{"formula": "amorphous TiO2-HfO2-ZrO2-Nb2O5 (32.8 mol% HfO2, 20.1 mol% ZrO2 and 5.8 mol% Nb2O5, balance TiO2)", "xc": "r2SCAN+rVV10", "remark": "a learned potential made the glass", "lattice vibrational entropy at 300 K [k_B per atom]": 2.21, "zero-point energy per atom [meV/atom]": 71.7}
{"formula": "Pt7Ge2Sb", "sg": "No. 139", "xc": "DFT-r2SCAN", "E_above_hull [meV/atom]": 36, "cohesive energy of the solid [eV/atom]": 5.33, "density of states at the Fermi level [per eV per atom]": 0.29, "Sommerfeld constant without mass enhancement [mJ/(mol K²)]": 6.7, "ρ_calc [g/cm³]": 16.33, "SOC-corrected formation energy [eV/atom]": -0.278}
{"formula": "BaSi2 (barium silicide)", "sg": "No. 212", "xc": "DFT-r2SCAN", "lowest Γ-point phonon frequency excluding acoustic modes (imaginary reported as negative) [cm⁻¹]": 58.54, "mean linear thermal expansivity at 300 K [10⁻⁶/K]": 11.36, "heat-capacity-weighted average of the mode Grüneisen parameters at 300 K": 1.313, "isobaric heat capacity at 300 K [J/(mol K)]": 69.54, "standard entropy at 298.15 K [J/(mol K)]": 96.06, "lab value": "BaSi2 (Pnma): linear thermal expansion coefficient = 8.2 10⁻⁶/K (293 to 923 K)"}
{"formula": "Rb2Sc2Bi2S", "sg": "I4/mmm", "xc": "r2SCAN+rVV10", "E_above_hull [meV/atom]": 0.0, "cohesive energy of the solid [eV/atom]": 3.76, "density of states at the Fermi level [per eV per atom]": 0.19, "Sommerfeld constant without mass enhancement [mJ/(mol K²)]": 3.22, "ρ_calc [g/cm³]": 5.17, "SOC-corrected formation energy [eV/atom]": -1.143}
{"formula": "ThCr2Si2-type BaRh2As2", "sg": "No. 139", "xc": "DFT-r2SCAN", "vibrational contribution to the entropy at 50 K [J/(mol K)]": 25.0, "vibrational contribution to the entropy at 100 K [J/(mol K)]": 70.0, "vibrational contribution to the entropy at 200 K [J/(mol K)]": 140.0, "vibrational contribution to the entropy at 298 K [J/(mol K)]": 186.0, "vibrational contribution to the entropy at 600 K [J/(mol K)]": 271.0, "vibrational contribution to the entropy at 1000 K [J/(mol K)]": 334.0}
{"formula": "La3Co2Si2", "sg": "Pbcm", "xc": "DFT-r2SCAN", "E_above_hull [meV/atom]": 90, "cohesive energy of the solid [eV/atom]": 4.83, "density of states at the Fermi level [per eV per atom]": 0.70, "Sommerfeld constant without mass enhancement [mJ/(mol K²)]": 11.48, "ρ_calc [g/cm³]": 6.66}
{"formula": "RhSe2 (rhodium selenide)", "sg": "No. 58", "xc": "DFT-r2SCAN", "E_above_hull [meV/atom]": 66, "cohesive energy of the solid [eV/atom]": 3.95, "density of states at the Fermi level [per eV per atom]": 0.79, "Sommerfeld constant without mass enhancement [mJ/(mol K²)]": 5.58, "ρ_calc [g/cm³]": 7.49, "lab value": "RhSe2 (pyrite, Pa-3): density = 8.03 g/cm³ (powder, experimental density)"}
{"formula": "CaRh3", "sg": "C2/m", "xc": "DFT-r2SCAN", "E_above_hull [meV/atom]": 51, "cohesive energy of the solid [eV/atom]": 4.89, "density of states at the Fermi level [per eV per atom]": 1.07, "Sommerfeld constant without mass enhancement [mJ/(mol K²)]": 10.08, "ρ_calc [g/cm³]": 8.42}
{"formula": "Rb2Pt3NpO12 (rubidium platinum neptunium oxide)", "sg": "No. 166", "xc": "DFT-r2SCAN", "E_above_hull [meV/atom]": 72, "cohesive energy of the solid [eV/atom]": 4.46, "density of states at the Fermi level [per eV per atom]": 0.09, "Sommerfeld constant without mass enhancement [mJ/(mol K²)]": 3.8, "ρ_calc [g/cm³]": 7.22, "SOC-corrected formation energy [eV/atom]": -1.342}
{"formula": "cubic perovskite SrPdH3", "xc": "DFT-r2SCAN", "E_above_hull [meV/atom]": 0.0, "cohesive energy of the solid [eV/atom]": 3.16, "density of states at the Fermi level [per eV per atom]": 0.13, "Sommerfeld constant without mass enhancement [mJ/(mol K²)]": 1.50, "ρ_calc [g/cm³]": 5.85}
{"formula": "Nb4AuC2Se", "sg": "No. 187", "xc": "DFT-r2SCAN", "E_above_hull [meV/atom]": 39, "cohesive energy of the solid [eV/atom]": 6.48, "density of states at the Fermi level [per eV per atom]": 0.46, "Sommerfeld constant without mass enhancement [mJ/(mol K²)]": 8.64, "ρ_calc [g/cm³]": 9.38, "SOC-corrected formation energy [eV/atom]": -0.621}
{"formula": "Cd3MnO4 (cadmium manganese oxide)", "sg": "No. 31", "xc": "r2SCAN+U, harmonic, at constant volume", "C_V at 298 K (harmonic, r²SCAN+U) [J/(mol K)]": 169.6}
{"formula": "Ni-Au-Sn compound Ni2AuSn4", "sg": "No. 166", "xc": "DFT-r2SCAN", "Cv (T = 50 K) [J/(mol K)]": 70.7, "Cv (T = 100 K) [J/(mol K)]": 130.2, "Cv (T = 200 K) [J/(mol K)]": 161.0, "Cv (T = 298 K) [J/(mol K)]": 168.0, "Cv (T = 600 K) [J/(mol K)]": 172.9, "Cv (T = 1000 K) [J/(mol K)]": 174.3}
{"formula": "Co-Cu-Ni compound Co3Cu2Ni", "sg": "No. 12", "case": "on the lattice of Co3Cu2Al", "xc": "PBEsol+DMFT", "linear specific heat coefficient γ [mJ/(mol K²)]": 125.10}
{"formula": "MoSTe", "sg": "P-6m2", "xc": "PBEsol+DMFT", "linear specific heat coefficient γ [mJ/(mol K²)]": 1.650}
{"formula": "V-Fe-Pt compound V2FePt2", "sg": "No. 12", "xc": "DFT-r2SCAN", "E_above_hull [meV/atom]": 129, "cohesive energy of the solid [eV/atom]": 5.49, "density of states at the Fermi level [per eV per atom]": 0.88, "Sommerfeld constant without mass enhancement [mJ/(mol K²)]": 10.30, "ρ_calc [g/cm³]": 12.93, "SOC-corrected formation energy [eV/atom]": -0.415}
{"formula": "CaRh2Si2", "sg": "I4/mmm", "xc": "PBEsol+DMFT", "linear specific heat coefficient γ [mJ/(mol K²)]": 3.775}
{"formula": "amorphous Se33Te27As20Ge20", "xc": "r2SCAN+rVV10", "remark": "a learned potential made the glass", "lattice vibrational entropy at 300 K [k_B per atom]": 5.12, "zero-point energy per atom [meV/atom]": 25.1}
{"formula": "AgMo6S8 (silver molybdenum sulfide)", "sg": "No. 148", "xc": "DFT-r2SCAN", "E_above_hull [meV/atom]": 31, "cohesive energy of the solid [eV/atom]": 4.77, "density of states at the Fermi level [per eV per atom]": 0.53, "Sommerfeld constant without mass enhancement [mJ/(mol K²)]": 18.6, "ρ_calc [g/cm³]": 5.69, "lab value": "Sommerfeld coefficient = 41 mJ/(mol K²) (Chevrel phase, single crystal, normal state at 60 kOe, extrapolated to 0 K, thermal relaxation calorimetry)"}
{"formula": "α-Ti", "sg": "No. 194", "case": "-1% uniaxial strain along [11-20]", "xc": "PBEsol+DMFT", "linear specific heat coefficient γ [mJ/(mol K²)]": 2.735, "lab value": "unstrained Ti (P63/mmc): Sommerfeld coefficient = 3.35 mJ/(mol K²) (normal state, low-temperature heat capacity)"}
{"formula": "A15 Mo3Sn", "xc": "PBEsol+DMFT", "linear specific heat coefficient γ [mJ/(mol K²)]": 6.532}
{"formula": "Ti-Co-Ni compound TiCoNi2", "sg": "No. 139", "xc": "DFT-r2SCAN", "E_above_hull [meV/atom]": 57, "cohesive energy of the solid [eV/atom]": 5.00, "density of states at the Fermi level [per eV per atom]": 0.36, "Sommerfeld constant without mass enhancement [mJ/(mol K²)]": 3.44, "ρ_calc [g/cm³]": 8.04}
{"formula": "Ru-Co-Ag compound RuCo2Ag", "sg": "No. 156", "xc": "PBEsol+DMFT", "linear specific heat coefficient γ [mJ/(mol K²)]": 66.08}
{"formula": "Y-Rh-In compound YRh4In3", "sg": "No. 166", "xc": "DFT-r2SCAN", "E_above_hull [meV/atom]": 12, "cohesive energy of the solid [eV/atom]": 4.81, "density of states at the Fermi level [per eV per atom]": 0.43, "Sommerfeld constant without mass enhancement [mJ/(mol K²)]": 8.00, "ρ_calc [g/cm³]": 10.2}
{"formula": "Li2Cr3PaN6", "sg": "C2/m", "xc": "DFT-r2SCAN", "E_above_hull [meV/atom]": 66, "cohesive energy of the solid [eV/atom]": 5.06, "density of states at the Fermi level [per eV per atom]": 0.21, "Sommerfeld constant without mass enhancement [mJ/(mol K²)]": 6.0, "ρ_calc [g/cm³]": 6.85, "SOC-corrected formation energy [eV/atom]": -1.008}
{"formula": "full-Heusler LiIrGa2", "xc": "DFT-PBEsol", "lowest Γ-point phonon frequency excluding acoustic modes (imaginary reported as negative) [cm⁻¹]": 149.2, "mean linear thermal expansivity at 300 K [10⁻⁶/K]": 12.81, "heat-capacity-weighted average of the mode Grüneisen parameters at 300 K": 1.915, "isobaric heat capacity at 300 K [J/(mol K)]": 94.08, "standard entropy at 298.15 K [J/(mol K)]": 132.12}
{"formula": "CoAgAl5", "sg": "R3m", "case": "on the lattice of CoCuAl5", "xc": "PBEsol+DMFT", "linear specific heat coefficient γ [mJ/(mol K²)]": 12.607}
{"formula": "Nd-Ni-Al compound NdNiAl4", "sg": "No. 63", "xc": "DFT-r2SCAN", "E_above_hull [meV/atom]": 5, "density of states at the Fermi level [per eV per atom]": 0.33, "Sommerfeld constant without mass enhancement [mJ/(mol K²)]": 4.62, "ρ_calc [g/cm³]": 4.85}
{"formula": "YAlO3 (yttrium aluminum oxide)", "sg": "No. 62", "xc": "r2SCAN, quasi-harmonic to first order, at constant pressure, with the electrons' part, if any", "heat capacity at constant pressure at 300 K (r2SCAN) [J/(mol K)]": 91.5, "lab value": "heat capacity = 91.3 J/(mol K) (298 K, quoted from Aggarwal et al.)"}
{"formula": "amorphous Si0.61Mg0.23B0.16OxNy (N/(N+O) = 0.47)", "xc": "r2SCAN+rVV10", "remark": "a learned potential made the glass", "lattice vibrational entropy at 300 K [k_B per atom]": 1.47, "zero-point energy per atom [meV/atom]": 106}
{"formula": "Sr3Bi2Te2S4", "sg": "No. 166", "xc": "r2SCAN+rVV10", "vibrational contribution to the entropy at 50 K [J/(mol K)]": 66, "vibrational contribution to the entropy at 100 K [J/(mol K)]": 174, "vibrational contribution to the entropy at 200 K [J/(mol K)]": 333, "vibrational contribution to the entropy at 298 K [J/(mol K)]": 436, "vibrational contribution to the entropy at 600 K [J/(mol K)]": 624, "vibrational contribution to the entropy at 1000 K [J/(mol K)]": 762}
{"formula": "amorphous Ga0.75Co0.25", "xc": "DFT-r2SCAN", "remark": "a learned potential made the glass", "lattice vibrational entropy at 300 K [k_B per atom]": 4.34, "zero-point energy per atom [meV/atom]": 29.2}